First-principles data

[a switching path (energies and Berry phases in r2SCAN)] RbGeF3 [Pna21, orthorhombic]: ideal switching field = 14.9 MV/cm
[HSE06 hybrid DFT] Sn2GeSi [Pmm2, orthorhombic], -0.75% biaxial strain in the (001) plane: energy relative to the unstrained cell = 1.069 meV/atom, mean in-plane stress, positive in tension = -0.817 GPa
[r2SCAN meta-GGA] Ca5Sn3 [I4/mcm, tetragonal]: bulk modulus = 35 GPa
[r2SCAN+rVV10 with HSE06 band edges] TlAgTe [Pnma, orthorhombic], nitrogen substituting for tellurium (N_Te), in the growth that favours it most (remark: further charges may be stable): formation energy with Fermi level at valence band top (charge +1) = 4.51 eV, formation energy with Fermi level at valence band top (charge -1) = 4.72 eV
[r2SCAN meta-GGA] ScZr2Al6 [P6/mmm]: interband ε2 (0.5 eV) = 34, interband ε2 (0.75 eV) = 23, interband ε2 (1 eV) = 21, interband ε2 (1.25 eV) = 22, interband ε2 (1.5 eV) = 22, interband ε2 (2 eV) = 17
[HSE06 + spin-orbit coupling] Ga3AsS3 [Cm, monoclinic], holes: highest power factor over relaxation time (300 K) = 12 ×10¹⁰ W/(m K² s), highest power factor over relaxation time (600 K) = 26 ×10¹⁰ W/(m K² s), highest power factor over relaxation time (900 K) = 34 ×10¹⁰ W/(m K² s)
[r2SCAN meta-GGA] Ac2Nb2O7 [Fd-3m, cubic]: volume = 14.6 Å³ per atom
[G₀W₀@r2SCAN, with spin-orbit coupling where it matters, averaged at 300 K, over all directions] Mg2HgSe3 [Cc, monoclinic]: mean hole mass by G0W0 = 1.118 mₑ
[r2SCAN meta-GGA] Sr3Ca3CuNi4O15 [P1, triclinic]: volume = 12.1 Å³ per atom
[r2SCAN with HSE06 band edges] BaZnF4 [Cmc21], Ba vacancy, in the growth that favours it most (remark: further charges may be stable): formation energy with Fermi level in mid gap = -1.43 eV
[r2SCAN meta-GGA] La2Pd4GaGe3 [P-4m2, tetragonal]: field gradient Vzz (La) = 3.46 ×10²¹ V/m², field gradient's asymmetry (La) = 0.58, quadrupole coupling size (La) = 17.3 MHz, highest NQR line (La) = 3.57 MHz, field gradient Vzz (Ga) = -5.37 ×10²¹ V/m², field gradient's asymmetry (Ga) = 0.00
[r2SCAN meta-GGA] Sr2ScGaS5 [Cmc21, orthorhombic]: isochoric specific heat at 298 K = 0.457 J/(g K)
[r2SCAN+rVV10] C10H11NO2 [P-1, triclinic]: hole mass (at 17° from [111]) = 2.8 m_e, hole mass (at 23° from [1−10]) = 7.0 m_e, hole mass (at 22° from [110]) = 13 m_e
[r2SCAN meta-GGA] SrCu3Se3 [R-3, rhombohedral]: interband ε2 (0.5 eV) = 23, interband ε2 (0.75 eV) = 9.2, interband ε2 (1 eV) = 4.1, interband ε2 (1.25 eV) = 0.75, interband ε2 (1.5 eV) = 0.16, interband ε2 (2 eV) = 1.1
[r2SCAN+rVV10] amorphous 55SiO2-39.2MgO-5.8Al2O3 (mol%) (remark: a learned potential made the glass): electronic dielectric constant = 2.48, static dielectric constant = 6.32
[r2SCAN meta-GGA] Ti2PtGa [P4/mmm, tetragonal]: interband ε2 (3 eV) = 12, interband ε2 (5 eV) = 12
[HSE06 hybrid DFT] LiAg7Ta4Nb4O24 [I4mm, tetragonal]: net moment = 0.00 μB per atom
[r2SCAN with HSE06 band edges] Ba4Ga2O7 [P21/c], N on O's site, site 2a at 0 0 0: transition level above valence band (+3/+2) = 1.17 eV, transition level below conduction band (+3/+2) = 3.88 eV, transition level above valence band (0/-1) = 2.16 eV, transition level below conduction band (0/-1) = 2.88 eV
[r2SCAN+U] BaNd2CoO5 [Immm], (100) surface, ending in BaNd2CoO5 over BaNd2CoO5: surface energy = 1.28 J/m²
[r2SCAN with HSE06 band edges] tilasite (CaMg(AsO4)F), lithium substituting for magnesium (Li_Mg), in the growth that favours it most (remark: further charges may be stable): formation energy with Fermi level in mid gap = 0.45 eV
[r2SCAN meta-GGA] α-Y2NCl3: mean on site force constant (Y) = 178 N/m, mean on site force constant (N) = 208 N/m, mean on site force constant (Cl) = 66 N/m
[r2SCAN meta-GGA] Ti2Co2Rh2ZnAl [P-4m2, tetragonal]: elastic constant (C11) = 313 GPa, elastic constant (C12) = 90.8 GPa, elastic constant (C13) = 154 GPa, elastic constant (C33) = 249 GPa, elastic constant (C44) = 114 GPa, elastic constant (C66) = 48.8 GPa
[r2SCAN+U] CoCrZrO5 [P21/c, monoclinic] (remark: the magnetic order is undecided): magnetisation = 0.43 T, lead of parallel spins over the best other order = 0.0 meV per magnetic atom
[r2SCAN meta-GGA] CaRhSi2 [Pnma, orthorhombic]: width of hyperbolic range = 0.00 eV, mean interband ε2 from 800 to 2500 nm = 30
[r2SCAN meta-GGA] ZrAuZn [Immm, orthorhombic]: states at the Fermi level per eV per atom of its element (Zr 4d) = 0.87, states at the Fermi level per eV per atom of its element (Au 5d) = 0.079, states at the Fermi level per eV per atom of its element (Zn 3d) = 0.011
[rVV10] 14H-PbI2 [P3m1]: volume = 42.7 Å³ per atom [measured: PbI2 (R-3m): volume 41.84 Å³/atom (diffraction)]
[r2SCAN meta-GGA] VFeNiIr [Pmmm, orthorhombic]: volume = 12.4 Å³ per atom
[r2SCAN meta-GGA] Ca2InSn [Fm-3m]: wavelength (dip in reflectance) = 440 nm, reflectance (dip in reflectance) = 42 %
[r2SCAN+rVV10] Pu2H2Br3Cl [P3m1]: sizes of spin moments (with spin-orbit coupling, Pu) = 4.13 μB
[r2SCAN + spin-orbit coupling] minium (Pb3O4), holes: Seebeck coefficient at 600 K (doping 1e+18 per cm³) = 727 μV/K, Seebeck coefficient at 600 K (doping 1e+19 per cm³) = 529 μV/K, Seebeck coefficient at 600 K (doping 1e+20 per cm³) = 332 μV/K, Seebeck coefficient at 600 K (doping 1e+21 per cm³) = 139 μV/K
[HSE06 hybrid DFT] YCl [R-3m, rhombohedral]: volume = 31.2 Å³ per atom
[r2SCAN+rVV10] KPrSiSe4 [P21, monoclinic]: energy of formation = -1.45 eV per atom